Computed values

tetragonal RhCoAl₂ in P4/mmm, No. 123 (under uniaxial strain of -1.5% in the [100] direction) was studied in RPBE, where its volume equals 13 Å³ per atom. Within LDA, Heusler YCu₂In in Fm3̄m, No. 225 is found to have a volume of 17 Å³ per atom. Experiment gives it a volume of 17.98 Å³/atom (diffraction). Within r2SCAN, tetragonal FrLiMgI₄ in P4/nbm, No. 125 is found to have a volume of 47 Å³ per atom. orthorhombic TiIrGe in Pnma, No. 62 was studied in r2SCAN, where its volume equals 15 Å³ per atom. orthorhombic CsHf₂Se₆ in Immm, No. 71 was studied in r2SCAN+rVV10, where its volume equals 26 Å³ per atom. monoclinic Te₃Cl₂ in P2₁/c, No. 14 was studied in r2SCAN+rVV10, where its volume equals 33 Å³ per atom. Experiment gives it a volume of 30.26 Å³/atom (diffraction). cubic YPd₂Sn in Fm3̄m, No. 225 was studied in LDA, where its volume equals 18 Å³ per atom. In the lab, YPd2Sn (Fm-3m) shows a volume of 18.96 Å³/atom (diffraction). Within PBEsol, Pd is found to have a volume of 15 Å³ per atom. In experiments on it, the volume is 14.71 Å³/atom (diffraction). cubic BP (-0.75% isotropic strain within the (110) plane) was studied in GFN1-xTB (tight binding), where its volume equals 12 Å³ per atom. In the lab, unstrained BP (F-43m) shows a volume of 11.68 Å³/atom (diffraction). Within PBE+D3(BJ), CuInI4 in P3m1 is found to have a volume of 32 Å³ per atom. tetragonal Ta₆SnSi₂ in I4/mcm, No. 140 was studied in r2SCAN, where its volume equals 17 Å³ per atom. Within PET-OMat-S (machine-learned potential), NbMo5Pt2 in P-4m2 is found to have a volume of 16 Å³ per atom. HgScSI in Pmmn was studied in r2SCAN+D4, where its volume equals 31 Å³ per atom. orthorhombic ordered Cs₁.₅Rb₀.₅Te in Pmc2₁, No. 26 was studied in r2SCAN, where its volume equals 51 Å³ per atom. orthorhombic Tb₆Ni₂Sn in Immm, No. 71 was studied in r2SCAN, where its volume equals 26 Å³ per atom. rock-salt BaTe in Fm3̄m, No. 225 (under uniaxial strain of -0.75% in the [110] direction) was studied in PBE+D3(BJ), where its volume equals 42 Å³ per atom. As measured, unstrained BaTe (Fm-3m) has a volume of 42.62 Å³/atom (diffraction).